C3H7ClN6 [C2/m]
functional: r²SCAN+rVV10
average QTAIM atomic volume of C: 4.3 Å^3
average QTAIM atomic volume of H: 2.9 Å^3
average QTAIM atomic volume of N: 14.8 Å^3
average QTAIM atomic volume of Cl: 35.4 Å^3

Sn6Se5S [P-62m]
functional: MACE-MPA-0 (machine-learned potential)
remark: without LO-TO splitting
top zone-centre optical mode: 149 cm^-1

AgZnAs [F-43m, #216]
functional: r²SCAN+rVV10
density: 7.18 g cm⁻³
E$_{hull}$ (compound itself excluded from the hull): 161 meV atom⁻¹
cohesive energy: 2.61 eV per atom
Fermi-level density of states: 0.08 per eV per atom

InGaZnO$_{4}$ (IGZO) [P2/m, #10], Ga on the Zn site next to an In monovacancy, atomically ordered alloy
functional: r²SCAN
remark: the host may rearrange around Ga_Zn–v_In(+1); Ga_Zn–v_In can rearrange into a lower defect; the host may rearrange around v_In(0)
complex binding energy (positive means attraction) for Ga$_{Zn}^{•}$ + V$_{In}^{×}$ ⇌ (Ga$_{Zn}$-V$_{In}$)$^{•}$: 0.02 eV

TaNi$_{2}$Ir [P4/mmm, #123]
functional: r²SCAN
nearest-neighbour Ni–Ni distance: 2.63 angstrom
first-neighbor distance r(Ta–Ir): 2.63 angstrom

Pu₂NaF₈ [P1̄, No. 2]
functional: r²SCAN
site-projected magnetic moment of Pu: 4.01 Bohr magnetons

Nb$_{4}$VO$_{12}$ [P1, #1]
functional: HSE06, on the structure from r²SCAN+U, of the electrons alone, at long wavelengths
birefringence Δn: 0.075
index of refraction (n): 2.228

(C4H6O6)(C4H4N2) [P1]
functional: r²SCAN+rVV10
mean Bader charge on carbon atoms: 0.84 e
mean Bader charge on hydrogen atoms: 0.33 e
mean Bader charge on oxygen atoms: -1.23 e
mean Bader charge on nitrogen atoms: -1.31 e

1T-platinum ditelluride
functional: HSE06+D3(BJ)
remark: without LO-TO splitting
top zone-centre optical mode: 188 cm^-1

B$_{2}$PAs [P-4m2, #115], under 16 GPa
functional: r²SCAN
frequency of the lowest Γ-point optical mode (negative values denote imaginary frequencies): 258.7 cm^-1
direction-averaged optical dielectric constant: 8.973
isotropically averaged refractive index n(λ → ∞): 2.995

orthorhombic sodium tantalate [Pnma, #62]
functional: r²SCAN
Na-site V$_{zz}$: -0.61 ×10²¹ V/m²
electric field gradient asymmetry η at the sodium nucleus: 0.78
magnitude of e²qQ/h at the Na site: 1.52 MHz
highest-frequency Na NQR line: 0.835 MHz
Ta-site V$_{zz}$: 1.79 ×10²¹ V/m²
electric field gradient asymmetry η at the tantalum nucleus: 0.52

CuAg [Pmma, #51]
functional: optB88-vdW
V/N: 15 Å3/atom

ordered ScSe$_{0.2}$S$_{0.8}$ [R-3m, #166]
functional: r²SCAN
max. phonon frequency: 335 cm^-1
centroid of the phonon DOS: 211 cm^-1
T$_{D}$ derived from the average phonon frequency: 404 K
largest phonon DOS gap: 55 cm^-1
energy of zero-point lattice vibrations: 39.2 meV atom⁻¹
constant-volume specific heat (Cv, 298 K): 0.524 J g⁻¹ K⁻¹

K$_{2}$CaP$_{4}$O$_{12}$ [I-4, #82]
functional: HSE06
calculated direct gap E$_{g}$^dir: 7.83 eV
calculated band-gap energy (incl. SOC): 7.71 eV

C$_{14}$H$_{16}$Cu$_{2}$N$_{8}$S$_{4}$ [P-1, #2], under 1.5 GPa
functional: HSE06+D3(BJ)
V/N: 10 Å3/atom
expt.: C14H16Cu2N8S4 (P-1) at ambient pressure: volume 11.05 Å³/atom (100 K, diffraction)

LaRhPdSbAs, (100)-oriented film, thickness: approx. 9 Å, indexing: ordered cell, substitution: Ir for outermost Rh
functional: PBEsol
work function Φ: 4.2 eV